Computed values

ZnBa2TeO6 in R-3m, No. 166 by HSE -> theoretical band gap 3.8 eV; vs observed: band gap 3.52 eV (12-layer polytype, powder, UV-visible absorption)
Be4Te3O in P-43m, No. 215 by r2SCAN0+SOC -> theoretical band gap 1.4 eV
Th3YO8 in C2/m, No. 12 by HSE -> theoretical band gap 1.9 eV
Ba2AuIn2 in Amm2 by r²SCAN -> theoretical band gap 0.0 eV
BiSb3Se6 in Cm by LDA (remark: doubtful: the gap is so narrow that the bands may be crossed or inverted) -> theoretical band gap 0.0 eV
Ca5N2Se2 in C2/m, No. 12 by HSE -> theoretical band gap 2.1 eV
BiSr in P4/mmm, No. 123 by r2SCAN+rVV10 -> theoretical band gap 0.0 eV
PdAg2Rb3Cl9 in P-3m1, No. 164 by r2SCAN+rVV10 -> theoretical band gap 0.0 eV
Y5Ni19 in R-3m by r²SCAN -> theoretical band gap 0.0 eV
AgK4Cl5 in I4, No. 79, (100) surface plane, film thickness 14.3 Å by sX-LDA -> theoretical band gap 4.4 eV
KCsH2S2 in Pm, No. 6, -1% isotropic strain within the (100) plane by r²SCAN -> theoretical band gap 3.6 eV
MoLaCa2O6 in P2_1/c, No. 14 by HSE -> theoretical band gap 1.3 eV